According to LDA, Na₂PbHgCl₆ in R3, no. 146 (uniaxial [11̄00] strain of -1.5%) has an energy relative to the unstrained structure of 0.277 meV per atom and a uniaxial stress (+ tensile, − compressive) of -0.237 GPa.

At the HSE06+SOC level, Cu2InGaSe4 in I-4 shows an intrinsic Seebeck coefficient at 600 K of -630 uV/K and an intrinsic Seebeck coefficient at 900 K of -401 uV/K.

At the PBEsol+DMFT level, Sb substituting for Al in B2 RuAl in Pm-3m (12.5% Sb) shows a largest paramagnetic-state d-shell local moment at long times of 0.078 Bohr magnetons and a maximum short-time (τ = 0) d-shell moment of 1.394 Bohr magnetons.

When unstrained NiTi (P21/m) is measured, the volume is 13.73 Å³/atom (diffraction). At the PET-OMAD-S (machine-learned potential) level, B19′ NiTi (uniaxial [100] strain of +1%) shows a volume of 13.3 Å3/atom.

At the r2SCAN level, LaPt₂Sb₂ in P4/nmm, no. 129 shows a ΔE_f of -0.98 eV atom⁻¹.

At the HSE06 level, an Al atom occupying a Be lattice site (AlBe) in LiBeP in P4/nmm, no. 129 shows a (0/1+) level relative to the valence band maximum of 1.75 eV and a (0/1+) level's depth below the conduction band minimum of 0.02 eV.

According to r2SCAN, SrPtAl in P4/nmm, no. 129 has a product of resistivity and electron mean free path along the least favourable axis of 42.8 ×10⁻¹⁶ Ω m².

According to MACE-MPA-0+D3(BJ) (machine-learned potential), ScZnPO in R3̄m, no. 166 has a lowest ω_opt(Γ) (< 0 if imaginary) of 105.0 1/cm.

At the r2SCAN level, Sc3Ir2 in P-3m1 shows an unscreened intraband plasma energy of 3.88 eV, a lowest principal unscreened plasma frequency of 3.41 eV, an energy of the lowest plasmon mode of 12.20 eV, a solar absorptivity of the opaque material of 49 %, a VLT (10 nm film) of 19 % and a width of the energy range where the principal components of Re ε differ in sign of 0.00 eV.

According to r2SCAN+U, NiGeTaO₆ in P4₂nm, no. 102 has a magnetisation μ_0M of 0.13 T.

According to r2SCAN+rVV10 with HSE06 band edges, antisite Se on the As sublattice (SeAs) in As₂SeS₂ in P2₁/c, no. 14 (4e (0.05, 0.13, 0.28)) has a (0/1+) level relative to the valence band maximum of 1.02 eV, a (0/1+) level's depth below the conduction band minimum of 0.78 eV, a (1-/0) level relative to the valence band maximum of 1.09 eV and a (1-/0) level's depth below the conduction band minimum of 0.70 eV.

According to r2SCAN+rVV10, Cs2Li2ThTe4 in C2/m (at 300 K) has a κ_lat (a axis) of 1.1 W/(m·K), a κ_L along b of 1.6 W/(m·K) and a κ_lat (c axis) of 0.92 W/(m·K).

According to r2SCAN, TiVW6 in P4/mmm has an unscreened plasma frequency of 6.77 eV, a Fermi-surface rms average of v_F of 7.48 ×10⁵ m/s, a ρλ of 8.71 ×10⁻¹⁶ Ω m², a lowest plasma frequency ω_p of 6.68 eV, a maximum plasma frequency of 6.94 eV and a ρλ product along the best axis of 8.64 ×10⁻¹⁶ Ω m².

According to r2SCAN, Th₄Mn₂Ni₈Be₃Si₃As₄N₄ in I4/mmm, no. 139 has a ΔE_f of -0.85 eV atom⁻¹.

At the r2SCAN level, half-Heusler ScPdSb in F-43m (at 300 K) shows a median mean free path (MFP) of heat-conducting phonons of 60 nm, a κ-weighted median phonon speed of 2.4 km/s and a median τ of heat-carrying phonons of 22 ps.

At the r2SCAN+rVV10 level, Sr2SnSe4 in Ama2 shows an electron effective mass m* of 0.59 m₀.

According to r2SCAN, TaPt6Cu in P4/mmm has an unsigned quadrupole coupling constant (QCC) of Cu of 9.59 MHz and a highest Cu NQR frequency of 4.80 MHz.

According to r2SCAN+rVV10, C9H10HoN3O9 in P-1 has a Ho 5d PDOS per atom integrated over occupied states of 1.2, a centroid of the occupied Ho 5d PDOS (E_VBM = 0) of -4.33 eV, a C 2p PDOS per atom integrated over occupied states of 2.5, a centroid of the occupied C 2p PDOS (E_VBM = 0) of -5.04 eV, an O 2p PDOS per atom integrated over occupied states of 4.8 and a centroid of the occupied O 2p PDOS (E_VBM = 0) of -3.55 eV.

According to B3LYP, AlIn₂GaP₃Sb in Pm, no. 6 ((001)-plane biaxial strain: +1.6%) has a calculated smallest direct gap of 1.451 eV.

According to r2SCAN with hybrid band edges, a-Nd₀.₆Sc₀.₄O₁.₅ on 4H-SiC (remark: a learned potential made the glass; this method failed a lab check: barrier for electrons; 4f levels left out) has an electron barrier height of 0.08 eV.

According to G0W0@r2SCAN, CdC₄N₂H₁₄Br₄ in P2₁/c, no. 14 has a calculated E_g (G0W0) of 5.04 eV.

At the r2SCAN level, AgAuS₄ in P2/c, no. 13 (at T = 300 K) shows a lattice contribution to the thermal conductivity of 2.1 W/(m·K), a lattice thermal conductivity κ_l in the absence of isotopic disorder of 2.1 W/(m·K), a lattice thermal conductivity of a polycrystal with 100 nm grains of 1.3 W/(m·K), a phononic thermal diffusivity of 1.2 mm²/s, a ρc_v of 1.79 MJ/(m³ K) and an anharmonic phonon line width in % of frequency (heat-capacity-weighted average) of 2.9.

According to r2SCAN, MoSi2-type Ti₂Zn has a superconducting gap Δ of 0.46 meV, a spread in the pairing gap Δ of 63 %, a λ_L of 65 nm, a coherence length ξ of 89 nm, a Sommerfeld constant γ including the electron-phonon factor (1 + λ) of 11 mJ/(K² mol of formula units) and an electronic density of states N(E_F) for both spin directions of 0.92 per eV per atom.

According to r2SCAN, Ba₃Sr₂Mg₂ in R3̄m, no. 166 (remark: metallic, and in good metals electrons carry most of the heat) has a Pugh's ductility index (B/G) of 1.73, a speed of longitudinal sound waves of 2.69 km/s, a shear wave velocity of 1.54 km/s, a Debye velocity of 1.71 km/s, a Debye characteristic temperature of 140 K and an amorphous limit of the lattice thermal conductivity of 0.24 W/(m·K).